DFT results

| Compound | Symmetry | Case | Method | Result | expt. |
|---|---|---|---|---|---|
| SrMn2As2 | P-3m1 | on the lattice of SrMn2P2 | PBEsol | D(E) averaged from about 0.2 eV below to about 0.2 eV above EF 0.669 states/eV per atom; DOS spin polarization near EF 26.17 %; largest single-site spin moment (m_max) 1.907 Bohr magnetons | unstrained SrMn2As2 (trigonal CaAl2Si2-type, P-3m1): ordered moment = 3.6 μB (for Mn, neutron diffraction) |
| Sr2CeThAs4 | #10 | - | r²SCAN+rVV10 | Ce–As nearest-neighbor distance 2.95 angstrom; Th–As nearest-neighbor distance 2.98 angstrom; Sr–As nearest-neighbor distance 3.16 angstrom | - |
| RuBi6O12 | #148 | - | PBEsol | D(E) averaged from about 0.4 eV below to about 0.4 eV above EF 0.270 states/eV per atom; DOS spin polarization near EF 27.24 %; largest single-site spin moment (m_max) 1.015 Bohr magnetons | - |
| La4AgAu3 | Pmm2 | - | r2SCAN | formation enthalpy -0.7 eV per atom | - |
| AgTiTeO6 | #15 | - | HSE06 | calculated lowest direct bandgap 2.03 eV; calculated Eg (with SOC) 1.89 eV | - |
| TiSi2O6 | C2/c | - | r2SCAN | single-crystal elastic constant C46 -5.0 GPa | - |
| zinc silicon nitride | #122 | - | r2SCAN | maximum e33 over all directions 0.45 C/m²; highest longitudinal piezoelectric charge constant d 1.3 pC/N; maximum piezoelectric strain constant in shear 2.4 pC/N; unsigned hydrostatic piezo coefficient dh 0.0 pC/N; effective g33 along the optimum direction 15.4 mV m/N; max. coupling kt² 0.6 % | - |
| TlV2O6 | #12 | - | r2SCAN | CIE L* 51; color coordinate a* -8; b* coordinate in CIELAB colour space -3; chroma in the CIE L*a*b* colour space 8 | - |